Simulation summary

With HSE06 hybrid DFT, we obtain for orthorhombic La3BiSb2 in Immm, No. 71 a theoretical energy gap of 0.00 eV.
With DD-RSH-CAM, we obtain for trigonal MgCd2F6 in P-31m, No. 162 a theoretical energy gap of 9.63 eV.
With PBEsol+SOC, we obtain for MgC2 in P6/mmm (on the lattice of MgB2) a theoretical energy gap of 0.00 eV.
With HSE06 hybrid DFT, we obtain for trigonal TlAlMo2O8 in P-3m1, No. 164 a theoretical energy gap of 5.26 eV.
Calculations on trigonal HgAsSb in P3m1, No. 156 with HSE06 hybrid DFT yield a theoretical energy gap of 0.00 eV.
With HSE06 hybrid DFT, we obtain for trigonal CaMgSnF6 in P312, No. 149 a theoretical energy gap of 5.35 eV.
Calculations on monoclinic Ba4SrAu(010) in P2_1/m, No. 11 (film thickness 8.4 Å) with r2SCAN+D3(BJ)-ATM yield a theoretical energy gap of 0.00 eV.
Calculations on Na5SrNbP4 in Cc with HSE06 hybrid DFT yield a theoretical energy gap of 1.91 eV.
Calculations on trigonal MgScPt2Ga2 in P-3m1, No. 164 with HSE06 hybrid DFT yield a theoretical energy gap of 0.00 eV.
Experiment gives Sr2TiO4 (I4/mmm) a band gap of 3.52 eV (powder, 295 K, diffuse reflectance). With HSE06 hybrid DFT, we obtain for layered perovskite Sr2TiO4 a theoretical energy gap of 3.57 eV.
Calculations on orthorhombic ordered Mg1.5Zn0.5Sn in Ibam, No. 72 with HSE06 hybrid DFT yield a theoretical energy gap of 0.00 eV.
Calculations on triclinic Ga15TiSn7IrO40 in P1, No. 1 with r2SCANh yield a theoretical energy gap of 1.72 eV.